Calculated properties

- intermetallic Cu$_{2}$Ni$_{3}$Sn$_{2}$ [No. 166]: DFT-PBEsol heat of formation -0.09 eV/atom
- ScSb$_{3}$S$_{6}$ [No. 11]: r2SCAN+rVV10 heat of formation -0.74 eV/atom
- Ba$_{2}$MnRhO$_{6}$ (barium manganese rhodium oxide) [No. 225]: r2SCAN+U heat of formation -2.14 eV/atom
- NdIrGeSi [Cmcm]: DFT-r2SCAN heat of formation -1.00 eV/atom
- BaFeO4 [Pnma]: r2SCAN+U heat of formation -1.72 eV/atom
- intermetallic MgNb$_{2}$Pd$_{9}$ [No. 123]: DFT-r2SCAN heat of formation -0.48 eV/atom
- Mg4SSeTe2 [R3m, No. 160]: DFT (LDA) (remark: doubtful: it includes the strain energy of another functional's geometry) heat of formation -1.06 eV/atom
- Sc2ZrNbN4 [R-3m]: DFT-r2SCAN heat of formation -1.91 eV/atom
- Sc$_{3}$Cu$_{3}$GeSi$_{2}$ [No. 189]: DFT-r2SCAN heat of formation -0.69 eV/atom
- intermetallic Ti$_{2}$Cu$_{2}$InGa [No. 187]: PET-OMAD-S (machine-learned potential) heat of formation -0.23 eV/atom
- Al0.969B0.031P [F-43m], random alloy: DFT-r2SCAN heat of formation -0.72 eV/atom
- intermetallic PdIn [No. 221]: DFT-HSE06 heat of formation -0.69 eV/atom; vs measured: formation enthalpy = -122.8 kJ/mol (powder, 320 K, liquid-tin solution calorimetry)
- α-lithium oxide: DFT-r2SCAN heat of formation -1.98 eV/atom; vs measured: formation enthalpy = -142.4 kcal/mol (fluorite type, 298 K)
- BS (boron monosulfide) [No. 194]: DFT-HSE06 (remark: doubtful: it includes the strain energy of another functional's geometry) heat of formation 1.03 eV/atom
- W$_{2}$O$_{5}$ (tungsten pentoxide) [No. 63]: r2SCAN+U heat of formation -1.89 eV/atom; vs measured: W2O5 (phase not stated): formation enthalpy = -1402.6 kJ/mol (298 K)
- α-lanthanum sulfide: MACE-MPA-0+D3(BJ) (machine-learned potential) heat of formation -2.37 eV/atom; vs measured: formation enthalpy = -1287 kJ/mol (orthorhombic)
- Li$_{4}$AgU$_{3}$S$_{8}$ (lithium silver uranium sulfide) [No. 166]: DFT-r2SCAN heat of formation -1.56 eV/atom
- Y$_{2}$TiGaN (yttrium titanium gallium nitride) [No. 123]: DFT-r2SCAN heat of formation -1.08 eV/atom
- SrCa3Ni2 [C2/m]: r2SCAN+rVV10 heat of formation -0.03 eV/atom
- intermetallic Mn$_{2}$FeNi$_{9}$ [No. 164]: DFT-HSE06 heat of formation -0.27 eV/atom
- Y$_{2}$Ni$_{12}$As$_{7}$ (yttrium nickel arsenide) [No. 174]: r2SCAN+rVV10 heat of formation -0.57 eV/atom
- Cs$_{2}$Ru$_{4}$As$_{3}$P [No. 38]: DFT-PBEsol heat of formation -0.44 eV/atom
- Zn$_{2}$TaN$_{3}$ (zinc tantalum nitride) [No. 36]: rev-vdW-DF2 heat of formation -0.61 eV/atom
- La8Sb5S3 [R-3m]: MACE-MPA-0 (machine-learned potential) heat of formation -1.58 eV/atom